{"formula": "BaPd4As2", "sg": "Cmmm", "xc": "r²SCAN", "formation energy per atom [eV per atom]": -0.67}
{"formula": "cubic TaC", "case": "300 K", "xc": "r²SCAN", "cubic anharmonic force as a percentage of the harmonic force at classical thermal displacements": 12, "four-phonon share of heat-carrying phonon scattering in per cent": 58, "percentage contribution of tunneling to thermal conductivity": 0.00}
{"formula": "V2CoSn", "sg": "No. 71", "case": "in the unit cell of V2CoGa", "xc": "WC", "average DOS within approximately ±0.2 eV of the Fermi level [states/eV per atom]": 0.754, "average v_F [10⁵ m/s]": 3.063}
{"formula": "VSe4", "sg": "C2/c", "case": "at 300 K", "xc": "r²SCAN+rVV10", "frequency at which the normalised accumulated lattice thermal conductivity for 100 nm crystallites reaches 50% [cm-1]": 45, "frequency at which the normalised accumulated lattice thermal conductivity for 100 nm crystallites reaches 90% [cm-1]": 87}
{"formula": "Ag5InF8", "sg": "No. 82", "xc": "r²SCAN with spin–orbit coupling", "VB spin splitting [meV]": 12, "magnitude of the conduction-band spin splitting [meV]": 0.00}
{"formula": "CaAs", "sg": "No. 189", "xc": "r²SCAN with spin–orbit coupling", "remark": "The undoped crystal's own electrons and holes change the coefficient by 10 μV/K or more up to 10¹⁹ per cm³ at 300 K, up to 10²⁰ at 600 K and up to 10²⁰ at 900 K, and the second set's often at heavier doping and lower temperature too. Those values, of which some even have their sign reversed, hang on the gap, and on giving electrons and holes the same relaxation time. r2SCAN can close a real gap. HSE06 gives these bands a gap of 0.27 eV", "carrier concentration n = p in the undoped material at 300 K [per cm³]": 8.7e+18, "carrier concentration n = p in the undoped material at 600 K [per cm³]": 2.9e+19, "carrier concentration n = p in the undoped material at 900 K [per cm³]": 6.3e+19}
{"formula": "Nd3Pd5Sn5", "sg": "C2/m", "xc": "r²SCAN", "minimum palladium–tin bond distance d_min [angstrom]": 2.68, "minimum neodymium–palladium bond distance d_min [angstrom]": 2.90}
{"formula": "SrYAuSe3", "sg": "No. 63", "xc": "r²SCAN", "r2SCAN band gap without spin-orbit coupling [eV]": 1.58}
{"formula": "Fe2OF3", "sg": "No. 74", "xc": "HSE", "largest unsigned sphere-projected magnetic moment among iron sites [μB]": 4.00, "largest unsigned sphere-projected magnetic moment among oxygen sites [μB]": 0.21}
{"formula": "CaSc2O4", "sg": "No. 63", "xc": "PBE0", "mean atomic volume [Å3/atom]": 11.8, "lab value": "CaSc2O4 (Pnma): volume 12.20 Å³/atom (diffraction)"}
{"formula": "M-YTaO4", "sg": "No. 15", "xc": "r²SCAN", "ΔE_hull [meV per atom]": 0.0, "crystal binding energy relative to isolated atoms [eV per atom]": 7.47, "density [g/cc]": 7.54, "energy of formation including the spin-orbit interaction [eV per atom]": -3.557, "lab value": "formation enthalpy -2067 kJ/mol (powder, 298 K, oxide melt solution calorimetry); YTaO4 (phase not stated): density 7.5 g/cm³ (Nb-activated phosphor)"}
{"formula": "In2Te5", "sg": "No. 36", "xc": "HSE06+D3", "density [g/cc]": 5.781, "mean nearest-neighbour (NN) spacing [angstrom]": 2.802, "a-axis length [angstrom]": 4.307, "lattice parameter b [angstrom]": 16.76, "unit-cell parameter c [angstrom]": 13.81, "average distance from In to its 4 nearest neighbors [angstrom]": 2.819}